Simulation summary

Crystal & Space group & System & Theory & Remark & Result & measured \\
\hline
Au4AgCuAl2 & R-3m & - & r²SCAN & - & average DOS within approximately ±0.2 eV of the Fermi level 0.243 states/eV per atom & - \\
rhombohedral AlAsSeZn & R3m & Zn-site Ni (NiZn) & HSE & - & acceptor ionization energy (−1/0) 1.36 eV; (−1/0) defect level below the bottom of the conduction band 1.06 eV & - \\
monoclinic Bi₄Ni₂O₉ & P2₁/c & - & r2SCAN+U & - & maximum on-site magnetic moment 1.68 Bohr magnetons; net magnetization 0.00 T; min(E_non-FM) − E_FM -40 meV per magnetic atom & - \\
triclinic Ca₂Mn₂O₇ & P1̄ & - & r2SCAN+U & - & modulus of rigidity 41.2 GPa; Young modulus 105 GPa; Poisson's ratio 0.28; D_calc 3.58 g/cc; bulk modulus of elasticity 70.1 GPa; A_U 1.5 & - \\
orthorhombic Li₂O₂Pd & Immm & 600 K & r²SCAN & - & median group velocity of heat-carrying phonons along the direction of lowest thermal conductivity 2.2 km s⁻¹; median lifetime of phonons carrying heat along the worst-conducting direction 6.1 ps & - \\
orthorhombic Cu₃Se₂Te₂V & Cmm2 & temperature: 300 & HSE & - & c-axis κ_l at room temperature obtained by solving the BTE at the HSE06 level 4.34 W/(m·K) & - \\
monoclinic Bi₄Sc₂Sr₃ & C2/m & holes & HSE06+SOC & - & thermoelectric power at 600 K and a carrier density of 1e+18 cm⁻³ 313 μV K⁻¹; thermoelectric power at 600 K and a carrier density of 1e+19 cm⁻³ 374 μV K⁻¹; thermoelectric power at 600 K and a carrier density of 1e+20 cm⁻³ 203 μV K⁻¹; thermoelectric power at 600 K and a carrier density of 1e+21 cm⁻³ 62 μV K⁻¹ & - \\
cubic Cu₃Se₂TaTe₂ & F4̄3m & temperature: 900, bands: hse06, carriers: electrons, doping: 19 & AMSET without the carriers' screening of phonons (r2SCAN's bands fitted to HSE06's, with spin-orbit coupling) & - & electron mobility at 900 K (AMSET) 9 cm²/(V s); second-best-axis μ_n at 900 K computed with AMSET 9 cm²/(V s); ratio of POP to total scattering rate for electrons in the pristine crystal at T = 900 K 77 %; intrinsic electron–polar-phonon scattering rate at 900 K 44.1 per ps; electron drift mobility μ computed using AMSET at a carrier density of 10¹⁹ cm⁻³ and 900 K 5 cm²/(V s); electrical conductivity at an electron concentration of 10¹⁹ cm⁻³ and 900 K (AMSET) 7 S/cm & - \\
monoclinic Cr₂MnS₄ & C2/m & - & r²SCAN & - & magnetization M 0.00 Bohr magnetons per atom & Cr2MnS4 (Fd-3m): net moment = 0.176 μB/atom (roughly, in a non-collinear structure of the Yafet–Kittel type, at 1.8 K, by SQUID magnetometry, on a single crystal) \\
monoclinic AgLiS₄Y₂ & P2/m & - & HSE & - & calculated energy gap 2.67 eV & - \\
monoclinic Cl₅FRaSn & Cm & - & r²SCAN & - & average electron effective mass 0.53 mₑ & - \\
AgZn2GaO4 & I-42m & Tb on Ag's site, in equilibrium with the phases into which the crystal would decompose & r2SCAN with HSE06 band edges & further charges may be stable & formation energy in the +2 charge state with the Fermi level at the valence band maximum -0.66 eV; formation energy in the +1 charge state with the Fermi level at the valence band maximum 0.87 eV; formation energy in the 0 charge state with the Fermi level at the valence band maximum 2.49 eV & - \\
rhombohedral BaTiO₃ (112̄0) deposited on BiScO₃ (010) & - & - & r2SCAN+rVV10 with HSE06 band edges & - & valence band offset (BaTiO₃ relative to BiScO₃) -0.456 eV & - \\
monoclinic C₁₄H₁₇BrN₂ & P2₁ & - & r2SCAN+rVV10 & - & energy above the hull (EAH) 138 meV per atom; E_coh per atom 4.77 eV per atom; D_calc 1.49 g/cc & - \\
Zn substituting for Ge or Si at the Ge/Si(110) heterointerface & - & incorporated dose: 1.59x10^14 at/cm2 & r²SCAN & - & interface segregation energy E_seg with respect to bulk Si -0.84 eV; interface segregation energy E_seg with respect to bulk Ge 0.11 eV; partition energy ΔE_part (in Ge relative to in Si) -0.94 eV & - \\
CrB-type GeY & - & dilute As solute & r²SCAN & - & enthalpy of solution of As -1.34 eV; dissolution energy of arsenic at saturation 1.07 eV; lattice volume change per dissolved arsenic atom 0.6 Å³ & - \\
monoclinic CoGeLi₂S₄ & Pc & S-site Te (TeS) (site 1 of 4), substituted fraction x = 1/16 & DFT-LDA & doubtful: it includes the strain energy of another functional's geometry & substitutional energy 1.37 eV & - \\
Ti2Pt2SnSi & Pm & - & HSE & - & calculated energy gap 1.44 eV & - \\
rhombohedral LiNbO₆Sr₃ & R3̄c & electrons & HSE06+SOC & - & thermoelectric power at 600 K and a carrier density of 1e+18 cm⁻³ -744 μV K⁻¹; thermoelectric power at 600 K and a carrier density of 1e+19 cm⁻³ -545 μV K⁻¹; thermoelectric power at 600 K and a carrier density of 1e+20 cm⁻³ -348 μV K⁻¹; thermoelectric power at 600 K and a carrier density of 1e+21 cm⁻³ -154 μV K⁻¹ & - \\
orthorhombic H₁₀Mg₃Rb₄ & Cmce & holes & HSE06+SOC & - & thermoelectric power at room temperature and a carrier density of 1e+18 cm⁻³ 618 μV K⁻¹; thermoelectric power at room temperature and a carrier density of 1e+19 cm⁻³ 421 μV K⁻¹; thermoelectric power at room temperature and a carrier density of 1e+20 cm⁻³ 231 μV K⁻¹ & - \\
tetragonal Fe₄Sn₂TaTi & P4/mmm & - & r²SCAN & - & average volume per atom 14.5 A^3/atom & - \\
monoclinic S₂Sb & C2/m & - & r2SCAN+rVV10 shifted to the HSE06 gap & - & refractive index extrapolated to infinite wavelength 3.43; electronic contribution to the dielectric constant 11.7; refractive index at 589 nm 3.98; optical birefringence (λ → ∞) 0.581; birefringence at 589 nm 0.897; photon energy at which the direct absorption coefficient reaches 1 μm⁻¹ 1.40 eV & - \\
LiNdTi2O6 & Pmc21 & at 300 K & r²SCAN & - & κ_L along a in a single 100 nm grain 3.1 W/(m·K); intragranular κ_lat along the b axis (grain size 100 nm) 3.0 W/(m·K); single-grain lattice thermal conductivity κ_l (c axis, 100 nm grain) 3.0 W/(m·K) & - \\
hexagonal BaTe & P6₃/mmc & Te-site O (OTe) & r2SCAN+rVV10 with HSE06 band edges & - & emission FWHM at room temperature for electron capture in charge state +2 0.45 eV & - \\
orthorhombic CaMgPSbSr & Cmc2₁ & - & DFT-LDA & - & hole conductivity effective mass (directional harmonic mean) 0.404 mₑ & - \\
glassy Ti₂₄Si₉.₃O₆₆.₇ & - & - & r2SCAN+rVV10 & a learned potential made the glass & harmonic heat capacity at 100 K 0.248 J g⁻¹ K⁻¹; harmonic heat capacity at 150 K 0.398 J g⁻¹ K⁻¹; harmonic heat capacity at 200 K 0.520 J g⁻¹ K⁻¹; harmonic heat capacity at 250 K 0.616 J g⁻¹ K⁻¹; harmonic heat capacity at room temperature 0.690 J g⁻¹ K⁻¹; harmonic heat capacity at 400 K 0.791 J g⁻¹ K⁻¹ & - \\
orthorhombic Ga₂LaMgPd & Imm2 & - & r²SCAN & - & volume-normalized absorption cross section of a small nanosphere in water (400–700 nm) 17 μm²/μm³; volume-normalized absorption cross section of a small nanosphere in water (700–1350 nm) 5.8 μm²/μm³ & - \\
rhombohedral ordered CdTe₀.₇₅Se₀.₂₅ & R3m & Cd-site Li (LiCd), 3a site (0, 0, 0), most favorable growth conditions for the defect & r2SCAN+rVV10 with HSE06 band edges & - & formation energy in the 0 charge state with the Fermi level at the valence band maximum 0.82 eV; formation energy in the -1 charge state with the Fermi level at the valence band maximum 0.89 eV & - \\
orthorhombic CCoY₂ & Immm & - & r2SCAN+SOC & - & Y orbital magnetic moment (spin quantization axis along a) 0.000 Bohr magnetons; Co orbital magnetic moment (spin quantization axis along a) 0.034 Bohr magnetons; C orbital magnetic moment (spin quantization axis along a) 0.001 Bohr magnetons; Co orbital moment for magnetization along the b axis 0.062 Bohr magnetons; C orbital moment for magnetization along the b axis -0.002 Bohr magnetons & - \\
orthorhombic C₂K₃O₆ & Pnnm & - & r²SCAN & - & shortest C–O bond length 1.28 Å; shortest K–O bond length 2.65 Å & - \\
triclinic GeN₂OSi & P1 & +0.75% biaxial strain parallel to (001) & GGA-PBEsol & - & average volume per atom 12.4 A^3/atom & - \\
trigonal ordered Ga₀.₇₅Al₀.₂₅P₀.₂₅As₀.₇₅ & P3m1 & - & HSE & - & average volume per atom 22.3 A^3/atom & - \\